{"formula": "KAgFe2Te4", "sg": "P2", "xc": "r²SCAN linear response, Monte Carlo", "T_N (linear response) [K]": 392}
{"formula": "iron tantalum oxide FeTaO4", "sg": "I41md, No. 109", "case": "transition: Néel", "xc": "r²SCAN linear response, Monte Carlo", "T_N (linear response) [K]": 287, "measured": "FeTaO4 (P42/mnm): Néel temperature 180 K"}
{"formula": "alpha-Fe2O3", "sg": "R-3c", "case": "transition: Néel", "xc": "r²SCAN linear response, Monte Carlo", "T_N (linear response) [K]": 1041, "measured": "Néel temperature 948 K (hematite, natural)"}
{"formula": "RbKPd2F6", "sg": "Fm-3m", "xc": "r²SCAN linear response, Monte Carlo", "T_N (linear response) [K]": 802}
{"formula": "sodium cobalt sulfide Na2CoS2", "sg": "P-4m2, No. 115", "xc": "r²SCAN linear response, Monte Carlo", "T_N (linear response) [K]": 180}
{"formula": "lithium iron selenide LiFeSe2", "sg": "I-42d, No. 122", "xc": "r²SCAN linear response, Monte Carlo", "T_N (linear response) [K]": 834}
{"formula": "cubic perovskite SrTcO3", "xc": "r²SCAN linear response, Monte Carlo", "T_N (linear response) [K]": 913, "measured": "Néel temperature 1023 K"}